First-principles data

Within r2SCAN, hexagonal Hf₆GaAs₂ (P-62m) is found to have a reflection dip wavelength λ_dip of 410 nm and a R at the reflectance dip of 38 %. Within r2SCAN, Ca2Ni4InAs3 (P-4m2) is found to have a reflection dip wavelength λ_dip of 420 nm and a R at the reflectance dip of 31 %. Within r2SCAN, SrAsP2 (P-1) is found to have an average volume per atom of 23.7 Å^3/atom. Within r2SCAN, trigonal Ti₂TaAl₃ (P-3m1) is found to have a ρ × λ parallel to the c axis of 13.89 10⁻¹⁶ Ω m². Within r2SCAN with HSE06 band edges, a Sn_Bi center in monoclinic BiCdS₂Br (C2/m) (remark: further charges may be stable) is found to have a ZPL (e⁻ capture at q = 0) of 1.53 eV, a relaxation energy for electron capture in charge state 0 of 0.62 eV, an avg. phonon energy (e⁻ capture at q = 0) of 24 meV, a lower limit of the Huang-Rhys parameter for electron capture at q = 0 of 25.5, a classical ΔEb for nonradiative electron capture at charge 0 of 0.33 eV and a PL peak position for radiative electron capture by the 0 charge state of 0.91 eV. Within r2SCAN+U, cubic NaMn₇O₁₂ (Im-3) is found to have a D(EF) of 0.19 per eV per atom. As measured, CoBr2 (P-3m1) has a bulk modulus of 24.9 GPa. Within MS2, CdI2-type cobalt bromide is found to have a bulk modulus B0 of 14 GPa. D019 TiCo3 (P63/mmc) was studied in r2SCAN + spin-orbit coupling, where its magnetocrystalline anisotropy coefficient equals -3.99 MJ/m³, its MAE equals -0.39 meV per magnetic atom and its magnetization due to electron spin equals 0.80 T. Within r2SCAN, tetragonal LaFeCoP₂ (I-4m2) is found to have a principal component of the electric field gradient at the lanthanum site of -4.68 ×10²¹ V/m², an asymmetry parameter η of the La EFG tensor of 0.00, a La quadrupolar coupling magnitude of 23.3 MHz, a highest NQR transition frequency for La of 5.00 MHz, a principal component of the electric field gradient at the iron site of -1.81 ×10²¹ V/m² and an asymmetry parameter η of the Fe EFG tensor of 0.00. orthorhombic YNbNi₂Sn₂ (Pmn2₁) was studied in r2SCAN + spin-orbit coupling, where its r2SCAN band gap with spin-orbit coupling equals 0.51 eV. monoclinic C₆H₆N₂OTe₂ (P2₁) was studied in r2SCAN+D3(BJ), where its mass density equals 3.054 g/cm^3, its mean nearest-neighbour distance equals 1.302 Å, its lattice parameter a equals 9.631 Å, its cell length b equals 4.536 Å, its lattice parameter c equals 9.895 Å and its conventional unit-cell parameter β equals 108.4 degrees. Cd(0001) deposited on rock salt-structured KBr(001) was studied in r2SCAN+rVV10 (remark: this method failed a lab check: a work of adhesion's change between two substrates), where its ideal work of separation equals 0.290 J m-2, its work of adhesion (lesser of the work of separation and twice the metal surface energy) equals 0.288 J m-2 and its contact angle θ equals 112 degrees. Within r2SCAN with HSE06 band edges, N on O's site in Ca2HfZrO6 (P21/c) (site 4e at 0.14 0.2 0.44, in the growth that favours it most) (remark: further charges may be stable) is found to have a ΔHf (EF = E_VBM + Eg/2) of 1.54 eV. monoclinic Cu₂FeF₆ (P2₁/c) was studied in r2SCAN+U, where its splitting between the top valence band and the next same-spin band equals 0.00 eV. AsPO5 (P212121) was studied in r2SCAN, where its highest phonon frequency ω_max equals 1181 cm⁻¹, its highest long-wavelength LO phonon frequency ωLO equals 1181 cm⁻¹, its average phonon frequency equals 529 cm⁻¹, its Debye temperature θD from the average phonon frequency equals 1015 K, its width of the largest phonon bandgap equals 103 cm⁻¹ and its ZPE equals 98.4 meV/atom. Within r2SCAN+rVV10 with HSE06 band edges, a Vac_Se center in monoclinic GeSeS (P2₁/c) is found to have a transition level (2+/0) above Ev of 0.52 eV, a transition level (2+/0) below Ec of 2.09 eV, an acceptor level (0/1−) above Ev of 1.90 eV, an acceptor level (0/1−) below Ec of 0.71 eV, a double acceptor level (1−/2−) above Ev of 2.06 eV and a double acceptor level (1−/2−) below Ec of 0.55 eV. Within r2SCAN, hexagonal titanium phosphide (TiP) (P6₃/mmc) is found to have an electron-phonon coupling strength of 0.18, a percentage of the electron-phonon coupling constant λ from the three lowest branches of 15 %, a superconducting Tc of 0.00 K, an anisotropic Tc of 0.00 K, an electronic specific heat coefficient γ including electron-phonon enhancement of 2.2 mJ/(K² mol of formula units) and a D(EF) including both spins of 0.39 per eV per atom. hexagonal Li₄MgGa (P6/mmm) was studied in r2SCAN, where its mean Bader basin volume V_Bader of Li equals 4.1 Å³, its mean Bader basin volume V_Bader of Mg equals 29.7 Å³ and its mean Bader basin volume V_Bader of Ga equals 56.8 Å³. Within r2SCAN, BaB2S4 (Cc) is found to have a Frohlich constant for electrons of 3.18, an electron polaron binding energy Ep of 74 meV, an electron-polaron mass m_pol of 2.4 m_e and a mean polar LO phonon energy of 22 meV. Within r2SCAN, tetragonal Sr₂ZnSbO₆ (I4/m) is found to have a L* value of 17, a CIE 1976 a* coordinate of 8, a b* of -15 and a chroma C* of 17. monoclinic Ca₂PdAu (P2₁/m) was studied in r2SCAN, where its average volume per atom equals 24.2 Å^3/atom. Within r2SCAN, tetragonal Pt₁₂CuIn₃ (P4/mmm) is found to have an In 5p electron count per atom (filled states) of 2.1 and a normalized first moment of the occupied In 5p projected density of states about EF of -4.77 eV. Within r2SCAN with HSE06 band edges, an Yᵢ center in orthorhombic yttrium tungstate (Pbcn) (remark: further charges may be stable) is found to have a triple donor level (3+/2+) above Ev of 3.47 eV and a triple donor level (3+/2+) below Ec of 2.69 eV. monoclinic Tl₅Ce₂Br₁₂ (C2/m) was studied in r2SCAN+U, where its Js equals 0.047 T. La3Au2 (P4/mbm) was studied in r2SCAN, where its interband part of Im ε(ω) at a photon energy of 3 eV equals 3.8 and its interband part of Im ε(ω) at a photon energy of 5 eV equals 6.8. In the lab, YPtSb (F-43m) shows a Debye temperature of 283 K (polycrystal, 92.4% dense, from elastic constants, from ultrasonic pulse-echo speeds of sound). half-Heusler yttrium platinum antimonide was studied in r2SCAN, where its highest phonon frequency ω_max equals 205 cm⁻¹, its highest long-wavelength LO phonon frequency ωLO equals 187 cm⁻¹, its average phonon frequency equals 129 cm⁻¹, its Debye temperature θD from the average phonon frequency equals 248 K, its width of the largest phonon bandgap equals 27 cm⁻¹ and its ZPE equals 24.1 meV/atom. Within r2SCAN+rVV10 with HSE06 band edges, Ag(111) [Fm-3m] on top of CaMgC₂O₆(21-34) [R-3] (remark: this method failed a lab check: a barrier's change between two metals on one substrate) is found to have an electron Schottky barrier of 2.92 eV and a hole Schottky barrier of 4.27 eV. orthorhombic Cs₃NdMo₃O₁₂ (Pnma) was studied in r2SCAN, where its m*h,b equals 7.1 m_e and its effective mass of holes in the a direction equals 25 m_e. hexagonal Ti₆AlSb₂ (P-62m) was studied in r2SCAN, where its ΔEf equals -0.47 eV/atom. trigonal ZrMo₃CN₃ (P3m1) was studied in PBEsol, where its wavenumber of the lowest-lying optical phonon at the Brillouin zone centre (negative if imaginary) equals 132.3 cm⁻¹. monoclinic Sc₄BiAsSe₂ (P2/m) was studied in r2SCAN, where its D(EF) equals 0.48 per eV per atom. Within r2SCAN+rVV10, an Au(111) [Fm-3m]/YAlO₃(100) [Pnma] junction is found to have a shortest nearest-neighbor distance across the interface of 2.31 Å and an interfacial dipole of 0.781 eV.